Calculated properties

r²SCAN gives Sb substituting for Si (next to 3 Co, 5 Hf and 1 Si) in Hf3CoSi3 in C2/m (5.56% Sb) (remark: doubtful: the average over energy may be far from the value at the Fermi level itself, and can even change the other way) a D(E) averaged from about 0.4 eV below to about 0.4 eV above E_F of 0.490 states/eV per atom.
HSE predicts that V6SnGe in Pm-3 has a D(E) averaged from about 0.4 eV below to about 0.4 eV above E_F of 0.937 states/eV per atom.
HSE predicts that NiPt2Rh in P4/mmm has a D(E) averaged from about 0.4 eV below to about 0.4 eV above E_F of 0.686 states/eV per atom, a spin polarisation in the vicinity of the Fermi level of -19.86 % and a max. atomic spin moment m_s of 1.052 μB.
r²SCAN gives Sr4RhAu in P4/mmm (superlattice period 1 + 1) a D(E) averaged from about 0.4 eV below to about 0.4 eV above E_F of 0.391 states/eV per atom.
DFT-LDA predicts that TaMoRu3Pt3 in P-6m2 has a D(E) averaged from about 0.4 eV below to about 0.4 eV above E_F of 0.633 states/eV per atom.
GGA-PBEsol gives substitutional Fe on the Ir site (next to 6 Sn and 3 U) in UIrSn in P-62m (with 16.7% iron) a D(E) averaged from about 0.4 eV below to about 0.4 eV above E_F of 1.879 states/eV per atom, a spin polarisation in the vicinity of the Fermi level of 74.44 %, a net spin magnetic moment per cell of 11.53 μB and a max. atomic spin moment m_s of 1.778 μB.
GGA-PBEsol gives L12 CrPt3 in Pm-3m a D(E) averaged from about 0.4 eV below to about 0.4 eV above E_F of 1.088 states/eV per atom, a spin polarisation in the vicinity of the Fermi level of 58.44 %, a max. atomic spin moment m_s of 2.648 μB, a MAE (positive for easy axis) of 0.000 meV atom⁻¹, an E_MCA/V (easy axis positive) of 0.000 MJ/m³ and a μ_orb of the most magnetic element of 0.140 μB. When it is measured, the ordered moment is 2.88 μB (for Cr, polarized neutron diffraction).
r2SCAN-L predicts that substitutional Mg on the vanadium site in Cu3Au-type VIr3 (with 12.5% magnesium) has a D(E) averaged from about 0.4 eV below to about 0.4 eV above E_F of 0.651 states/eV per atom.
r²SCAN gives substitutional Ta on the Ti site (next to 8 Ga and 4 Ti) in Ti3Ga5 in Pmmm (1/12 substitution) a D(E) averaged from about 0.4 eV below to about 0.4 eV above E_F of 0.436 states/eV per atom.
DFT-LDA predicts that Ca2MgGa7 in P-4m2 has a D(E) averaged from about 0.4 eV below to about 0.4 eV above E_F of 0.249 states/eV per atom.
r²SCAN gives TaW4MoN6 in P3m1 a D(E) averaged from about 0.4 eV below to about 0.4 eV above E_F of 0.651 states/eV per atom.
TM predicts that YTi3Pd12 in P4/mmm has a D(E) averaged from about 0.4 eV below to about 0.4 eV above E_F of 0.251 states/eV per atom.
r²SCAN gives InAl2NAs2 in P3m1 a D(E) averaged from about 0.4 eV below to about 0.4 eV above E_F of 0.092 states/eV per atom.
r2SCAN+SOC predicts that IrCuIn4 in Fmmm has a D(E) averaged from about 0.4 eV below to about 0.4 eV above E_F of 0.496 states/eV per atom.
GGA-PBEsol predicts that Ti2SnSi3C6 in P1 has a D(E) averaged from about 0.4 eV below to about 0.4 eV above E_F of 0.264 states/eV per atom.
r²SCAN predicts that FeP in C2/m has a D(E) averaged from about 0.4 eV below to about 0.4 eV above E_F of 0.577 states/eV per atom, a Hill-averaged shear modulus G_H of 96.32 GPa, an E_VRH of 251.1 GPa, a polycrystalline Poisson's ratio ν (Hill average) of 0.303, a v_L (polycrystal) of 7.311 km/s and a polycrystalline transverse sound velocity of 3.885 km/s.
mBEEF predicts that As substituting for Ge in GeSi7 in R-3m (under +0.8% of biaxial strain in the (0001) plane ({111} on the underlying cubic axes), 25% As) has a D(E) averaged from about 0.4 eV below to about 0.4 eV above E_F of 0.429 states/eV per atom.
HSE predicts that substitutional Ag on the Au site (next to 2 Ni and 6 Sn) in Ni2Au3CuSn6 in P-31m (1/9 substitution) has a D(E) averaged from about 0.4 eV below to about 0.4 eV above E_F of 0.321 states/eV per atom.
GGA-PBEsol predicts that NpSi3 in P4/mmm has a D(E) averaged from about 0.4 eV below to about 0.4 eV above E_F of 1.135 states/eV per atom and a max. atomic spin moment m_s of 2.327 μB.
GGA-PBEsol gives Y2GeSe in R-3m a D(E) averaged from about 0.4 eV below to about 0.4 eV above E_F of 0.277 states/eV per atom.
r2SCAN+rVV10 predicts that ZrW2Te6 in P-31m has a D(E) averaged from about 0.4 eV below to about 0.4 eV above E_F of 0.486 states/eV per atom.
AM05 gives W4Ge3Si5 in Cm (+2.4% biaxial strain in the (010) plane) a D(E) averaged from about 0.4 eV below to about 0.4 eV above E_F of 0.208 states/eV per atom, an E_strained − E_unstrained of 26.38 meV atom⁻¹ and an average in-plane stress (σ_xx + σ_yy)/2 (tensile > 0) of 11.57 GPa.
HSE gives substitutional Cd on the Hf site (4-fold site) in Hf3Si2 in P4/mbm (with 8.33% cadmium) a D(E) averaged from about 0.4 eV below to about 0.4 eV above E_F of 0.386 states/eV per atom.
DFT-LDA gives a neutral vacancy on the Cu sublattice in PtPd6Cu in Fm-3m (32-atom supercell) a D(E) averaged from about 0.4 eV below to about 0.4 eV above E_F of 1.403 states/eV per atom.
HSE12 gives a neutral vacancy on the Y sublattice in Y2Fe3Al in R-3m (24-atom supercell) a D(E) averaged from about 0.4 eV below to about 0.4 eV above E_F of 0.477 states/eV per atom, a spin polarisation in the vicinity of the Fermi level of -19.61 % and a max. atomic spin moment m_s of 3.254 μB.
GGA-PBEsol gives PtNi4 in I4/m a D(E) averaged from about 0.4 eV below to about 0.4 eV above E_F of 1.497 states/eV per atom, a spin polarisation in the vicinity of the Fermi level of -53.49 % and a max. atomic spin moment m_s of 0.635 μB.
GGA-PBEsol gives ScHfZr2 in Pnma a D(E) averaged from about 0.4 eV below to about 0.4 eV above E_F of 1.019 states/eV per atom, a Hill-averaged shear modulus G_H of 48.82 GPa, an E_VRH of 124.5 GPa, a polycrystalline Poisson's ratio ν (Hill average) of 0.275, a v_L (polycrystal) of 4.564 km/s and a polycrystalline transverse sound velocity of 2.543 km/s.
GGA-PBEsol gives Nb3Mo13 in Amm2 (-2.4% biaxial strain in the (001) plane) a D(E) averaged from about 0.4 eV below to about 0.4 eV above E_F of 0.555 states/eV per atom, an E_strained − E_unstrained of 23.58 meV atom⁻¹ and an average in-plane stress (σ_xx + σ_yy)/2 (tensile > 0) of -10.75 GPa.
rMS-RPBEl gives a neutral vacancy on the Ti sublattice (site 1 of 2) in Ti4CuGaN2 in P-6m2 (32-atom supercell) a D(E) averaged from about 0.4 eV below to about 0.4 eV above E_F of 0.550 states/eV per atom.
WC gives TiSi4TaC6 in P3m1 (biaxially strained by -1.2% in the (10-10) plane) (remark: doubtful: the average over energy may be far from the value at the Fermi level itself, and can even change the other way) a D(E) averaged from about 0.4 eV below to about 0.4 eV above E_F of 0.168 states/eV per atom.
mBEEF predicts that Li substituting for Ni in B20 NiSi in P213 (1 in 16) has a D(E) averaged from about 0.4 eV below to about 0.4 eV above E_F of 0.357 states/eV per atom.
BLYP predicts that V5S8 in C2/m has a D(E) averaged from about 0.4 eV below to about 0.4 eV above E_F of 0.778 states/eV per atom, a spin polarisation in the vicinity of the Fermi level of 15.20 % and a max. atomic spin moment m_s of 1.448 μB. Experimentally, it has an ordered moment of 1.5 μB (for V, neutron diffraction).